Computed values

zinc blende cadmium(II) telluride (F-43m, cubic), -1% biaxial strain in the (110) plane
functional: PBEsol on HSE06 bands with spin–orbit coupling
electron mobility at 300 K (mean over directions): 1309 cm²/(V s)
electron mobility at 300 K (in the strained plane, on average): 1304 cm²/(V s)
electron mobility at 300 K (normal to the strained plane): 1318 cm²/(V s)
hole mobility at 300 K (mean over directions): 129.7 cm²/(V s)
hole mobility at 300 K (in the strained plane, on average): 152.8 cm²/(V s)
hole mobility at 300 K (normal to the strained plane): 83.41 cm²/(V s)
experiment: unstrained CdTe (F-43m): hole mobility 100 cm²/(V s) (295 K); unstrained CdTe (zincblende, F-43m): electron mobility 1000 cm²/(V s) (300 K)

zinc blende ZnS (F-43m, cubic), +2% biaxial strain in the (001) plane
functional: PBEsol on HSE06 bands with spin–orbit coupling
electron mobility at 300 K (mean over directions): 442.4 cm²/(V s)
electron mobility at 300 K (in the strained plane, on average): 445.0 cm²/(V s)
electron mobility at 300 K (normal to the strained plane): 437.3 cm²/(V s)
hole mobility at 300 K (mean over directions): 66.43 cm²/(V s)
hole mobility at 300 K (in the strained plane, on average): 56.60 cm²/(V s)
hole mobility at 300 K (normal to the strained plane): 86.09 cm²/(V s)
experiment: ZnS (cubic, -43m, F-43m): electron mobility 165 cm²/(V s) (300 K, undoped); unstrained ZnS (cubic, F-43m): hole mobility 0.001 m²/(V s) (298 K)